formula & space group & case & functional & calculated band gap [eV] & observed \\
\hline
YbPtH4 & Cmcm & - & DFT (r2SCAN) & 0.0 & - \\
orthorhombic intermetallic Ca2Pb & No. 62 & (100) face, 14.7-Å-thick slab & DFT (r2SCAN) & 0.6 & bulk Ca2Pb (PbCl2 type, Pnma): band gap = 0.46 eV \\
monoclinic PbN3Br & No. 11 & - & evGW0@PBEsol & 4.1 & - \\
CaGeO3 wollastonite & P-1 & - & hybrid DFT (HSE06) & 5.4 & - \\
monoclinic rubidium thallium cerium selenide RbTl3Ce2Se6 & No. 12 & - & r2SCAN+rVV10 & 0.3 & - \\
monoclinic lanthanum scandium aluminum oxide La2ScAlO6 & No. 12 & - & r2SCAN+rVV10 & 4.4 & - \\
rhombohedral barium strontium uranium oxide Ba2SrUO6 & No. 148 & - & DD-RSH-CAM with spin-orbit coupling & 5.7 & - \\
rhombohedral magnesium mercury oxide MgHgO2 & No. 166 & - & r2SCANh & 3.1 & - \\
HfMo2Si6 & C222 & - & DFT (PBEsol) & 0.0 & - \\
SrSnO3 & C2/m & - & hybrid DFT (HSE06) & 3.9 & SrSnO3 (Pnma): optical gap = 4.1 eV (roughly, an indirect gap, at an unstated temperature) \\
monoclinic V3As2Se3 & No. 11 & - & HSE06+D3 & 0.0 & - \\
trigonal intermetallic Pt3Au2Cu & No. 164 & uniaxial strain ε = -1% along [1-100] & DFT (r2SCAN) & 0.0 & - \\
orthorhombic strontium lanthanum titanium oxide Sr3LaTi4O12 & No. 38 & - & r2SCAN+U & 0.0 & - \\
orthorhombic AgZnCdTlS4 & No. 40 & - & hybrid DFT (HSE06) & 1.4 & - \\
rhombohedral cesium silver cerium chloride CsAg2CeCl6 & No. 146 & at the lattice parameters of CsNa2CeCl6 & hybrid DFT (HSE06) & 3.9 & - \\
orthorhombic barium tungsten nitride Ba3WN4 & No. 62 & - & hybrid DFT (HSE06) & 3.1 & - \\
triclinic CsBH2F2 & No. 1 & - & rSCAN & 5.9 & - \\
La12Zn3Al & P4/mmm & - & DFT-LDA & 0.0 & - \\
MgIn2SnN4 & Pmn21 & - & DD-RSH-CAM with spin-orbit coupling & 1.7 & - \\
tetragonal intermetallic TiFe2Ga4 & No. 139 & - & DFT (r2SCAN) & 0.0 & - \\
monoclinic hafnium titanium oxide HfTi2O6 & No. 12 & - & DFT (r2SCAN) & 3.5 & - \\
Tl4SiS4 & Cc & - & HSEsol & 2.4 & Tl4SiS4 (phase not stated): band gap = 2.2 eV \\
WMoS4 & Pmma & - & r2SCAN+D3(BJ) & 1.0 & WMoS4 (alloy, P63/mmc): band gap = 1.4 eV (photoluminescence at ambient conditions) \\
NbNi4IrCuTe2 & I-4m2 & - & DFT (r2SCAN) & 0.0 & - \\